| crystal | symmetry | case | theory | result | measured |
|---|---|---|---|---|---|
| BaBeSi | Pnma, orthorhombic | - | PET-OMAD-S (machine-learned potential) | minimum optical phonon frequency ω_min at the Γ point (imaginary modes negative) 50.95 cm⁻¹; linear CTE α_avg (300 K) 11.53 10⁻⁶/K; thermodynamic Grüneisen parameter γth at room temperature 0.933; isobaric heat capacity Cp at room temperature 65.58 J/(mol K); S at 298.15 K 91.35 J/(mol K) | - |
| Al4PAs3 | I-42m, tetragonal | - | PET-OMAD-S (machine-learned potential) | minimum optical phonon frequency ω_min at the Γ point (imaginary modes negative) 94.12 cm⁻¹; linear CTE α_avg (300 K) 3.054 10⁻⁶/K; thermodynamic Grüneisen parameter γth at room temperature 0.399; isobaric heat capacity Cp at room temperature 174.72 J/(mol K); S at 298.15 K 214.08 J/(mol K) | - |
| Hf2MnRh | P4/mmm, tetragonal | - | DFT-r2SCAN | minimum optical phonon frequency ω_min at the Γ point (imaginary modes negative) 85.52 cm⁻¹; linear CTE α_avg (300 K) 7.235 10⁻⁶/K; α⊥c(300 K) 7.956 10⁻⁶/K; c-axis coefficient of thermal expansion (CTE) at room temperature 5.794 10⁻⁶/K; thermodynamic Grüneisen parameter γth at room temperature 1.678; isobaric heat capacity Cp at room temperature 96.40 J/(mol K) | - |
| Ba2SSe | R-3m | - | DFT-PBEsol | minimum optical phonon frequency ω_min at the Γ point (imaginary modes negative) 73.77 cm⁻¹; linear CTE α_avg (300 K) 13.04 10⁻⁶/K; thermodynamic Grüneisen parameter γth at room temperature 1.405; isobaric heat capacity Cp at room temperature 98.68 J/(mol K); S at 298.15 K 170.24 J/(mol K) | - |
| orthorhombic SrH2 | - | - | DFT-r2SCAN | minimum optical phonon frequency ω_min at the Γ point (imaginary modes negative) 77.95 cm⁻¹; linear CTE α_avg (300 K) 15.38 10⁻⁶/K; thermodynamic Grüneisen parameter γth at room temperature 1.179; isobaric heat capacity Cp at room temperature 42.12 J/(mol K); S at 298.15 K 47.28 J/(mol K) | heat capacity 9.61 cal/(mol K) (298.15 K), standard entropy 11.9 cal/(mol K) (298.15 K) |
| Ta3Al5 | Cmmm | - | PET-OMAD-S (machine-learned potential) | minimum optical phonon frequency ω_min at the Γ point (imaginary modes negative) 86.58 cm⁻¹; linear CTE α_avg (300 K) 9.300 10⁻⁶/K; thermodynamic Grüneisen parameter γth at room temperature 1.676; isobaric heat capacity Cp at room temperature 182.80 J/(mol K); S at 298.15 K 221.36 J/(mol K) | - |
| Au2In | I4/mmm, tetragonal | - | DFT-PBEsol | minimum optical phonon frequency ω_min at the Γ point (imaginary modes negative) 84.01 cm⁻¹; linear CTE α_avg (300 K) 19.63 10⁻⁶/K; α⊥c(300 K) 20.62 10⁻⁶/K; c-axis coefficient of thermal expansion (CTE) at room temperature 17.66 10⁻⁶/K; thermodynamic Grüneisen parameter γth at room temperature 2.871; isobaric heat capacity Cp at room temperature 78.06 J/(mol K) | - |
| PbSi7 | R3, rhombohedral | - | PET-OMAD-S (machine-learned potential) | minimum optical phonon frequency ω_min at the Γ point (imaginary modes negative) 66.44 cm⁻¹; linear CTE α_avg (300 K) 6.155 10⁻⁶/K; thermodynamic Grüneisen parameter γth at room temperature 0.664; isobaric heat capacity Cp at room temperature 172.48 J/(mol K); S at 298.15 K 214.56 J/(mol K) | - |
| HfNb3CN3 | Pm-3m, cubic | - | DFT-PBEsol | minimum optical phonon frequency ω_min at the Γ point (imaginary modes negative) 133.4 cm⁻¹; linear CTE α_avg (300 K) 7.373 10⁻⁶/K; thermodynamic Grüneisen parameter γth at room temperature 2.345; isobaric heat capacity Cp at room temperature 160.08 J/(mol K); S at 298.15 K 178.40 J/(mol K) | - |
| CuAu-ordered CuInS2 | P-4m2 | - | PET-OMAD-S (machine-learned potential) | minimum optical phonon frequency ω_min at the Γ point (imaginary modes negative) 59.94 cm⁻¹; linear CTE α_avg (300 K) 6.656 10⁻⁶/K; thermodynamic Grüneisen parameter γth at room temperature 0.793; isobaric heat capacity Cp at room temperature 92.12 J/(mol K); S at 298.15 K 136.08 J/(mol K) | - |
| Al5P4As | I-4m2 | - | DFT-r2SCAN | minimum optical phonon frequency ω_min at the Γ point (imaginary modes negative) 92.54 cm⁻¹; linear CTE α_avg (300 K) 3.127 10⁻⁶/K; thermodynamic Grüneisen parameter γth at room temperature 0.502; isobaric heat capacity Cp at room temperature 207.7 J/(mol K); S at 298.15 K 221.1 J/(mol K) | - |
| hexagonal close-packed Pd | - | - | PET-OMAD-S (machine-learned potential) | minimum optical phonon frequency ω_min at the Γ point (imaginary modes negative) 76.02 cm⁻¹; linear CTE α_avg (300 K) 10.99 10⁻⁶/K; α⊥c(300 K) 15.56 10⁻⁶/K; c-axis coefficient of thermal expansion (CTE) at room temperature 1.855 10⁻⁶/K; thermodynamic Grüneisen parameter γth at room temperature 2.371; isobaric heat capacity Cp at room temperature 24.46 J/(mol K) | Pd (Fm-3m): linear thermal expansion coefficient 11.7 10⁻⁶/K (cold worked), linear thermal expansion coefficient 11.2 10⁻⁶/K, Grüneisen parameter 2.3 (298 K), heat capacity 25.8 J/(mol K) (273 to 373 K, mean, 99.5% commercial purity); Pd (fcc, Fm-3m): linear thermal expansion coefficient 12 10⁻⁶/K (295 K) |
| Mg3HgTe4 | P-43m, cubic | - | DFT-r2SCAN | minimum optical phonon frequency ω_min at the Γ point (imaginary modes negative) 33.18 cm⁻¹; linear CTE α_avg (300 K) 5.766 10⁻⁶/K; thermodynamic Grüneisen parameter γth at room temperature 0.575; isobaric heat capacity Cp at room temperature 190.32 J/(mol K); S at 298.15 K 333.76 J/(mol K) | - |
| MgTiIrAl | F-43m | - | DFT-PBEsol | minimum optical phonon frequency ω_min at the Γ point (imaginary modes negative) 174.4 cm⁻¹; linear CTE α_avg (300 K) 9.387 10⁻⁶/K; thermodynamic Grüneisen parameter γth at room temperature 1.824; isobaric heat capacity Cp at room temperature 89.52 J/(mol K); S at 298.15 K 103.44 J/(mol K) | - |
| AlVO4 | Cmcm, orthorhombic | - | DFT-PBEsol | minimum optical phonon frequency ω_min at the Γ point (imaginary modes negative) 179.6 cm⁻¹; linear CTE α_avg (300 K) 5.801 10⁻⁶/K; thermodynamic Grüneisen parameter γth at room temperature 0.719; isobaric heat capacity Cp at room temperature 103.20 J/(mol K); S at 298.15 K 85.26 J/(mol K); average electronic part of the relative permittivity 4.142 | - |
| RuTe2 | Pa-3, cubic | at 3 GPa | PET-OMAD-S (machine-learned potential) | minimum optical phonon frequency ω_min at the Γ point (imaginary modes negative) 91.77 cm⁻¹; linear CTE α_avg (300 K) 8.271 10⁻⁶/K; thermodynamic Grüneisen parameter γth at room temperature 1.771; isobaric heat capacity Cp at room temperature 71.43 J/(mol K); S at 298.15 K 96.69 J/(mol K) | RuTe2 (Pa-3) at ambient pressure: heat capacity 72.42 J/(mol K) (powder, 298.15 K, adiabatic calorimetry), standard entropy 94.95 J/(mol K) (powder, 298.15 K, adiabatic calorimetry) |